Simulation summary

## A15 Cr3Ir
GGA-PBEsol results
longitudinal wave velocity vl: 6.22 km s⁻¹
shear sound velocity: 3.15 km s⁻¹
T_Debye: 456 K
experimental value: Debye temperature 449 K (calorimetric, specific heat)

## monoclinic SrBi2F8 (space group C2/m)
r²SCAN results
remark: has imaginary modes
frequency of the most unstable phonon mode: -64 cm⁻¹
upper limit of the phonon spectrum: 467 cm⁻¹
ωLO,max at Γ: 444 cm⁻¹

## BiSn2Te4 (space group Fdd2)
r2SCAN+rVV10 results
electron occupation of the 6s subshell per bismuth atom: 2.0
occupied Bi 6s band centre relative to EF: -11.01 eV
electron occupation of the 6p subshell per bismuth atom: 2.6
electron occupation of the 5s subshell per tin atom: 1.8
occupied Sn 5s band centre relative to EF: -6.35 eV
electron occupation of the 5p subshell per tin atom: 2.0

## hexagonal AlN(11-20) covered by rhombohedral ZnSnF6(01-12)
r2SCAN+rVV10 results
work of separation (WoS): 2.19 J/m2
minimum distance across the interface d_min: 1.74 Å
interface dipole Δ: 3.07 eV

## Zr0.267Ti0.733C (space group Fm-3m), disordered solid solution
r²SCAN results
⟨dNN(Ti–C)⟩: 2.20 Å
⟨dNN(Zr–C)⟩: 2.27 Å

## Hf2Rh (space group I4/mmm)
r²SCAN results
modulus of rigidity: 62.1 GPa
elastic modulus (E): 165 GPa
Poisson's coefficient ν: 0.32
density ρ: 13.7 g/cm³
bulk modulus of elasticity: 156 GPa
universal anisotropic index: 0.28

## hexagonal Sc2Pt12Ge7 (space group P-6)
r²SCAN results
formation energy: -0.61 eV/atom

## NbP2S8 (space group P-4n2), at 300 K
r²SCAN results
κph ∥ a: 2.3 W/m·K
lattice thermal conductivity κl in the b direction: 2.3 W/m·K
lattice thermal conductivity along the c axis: 0.83 W/m·K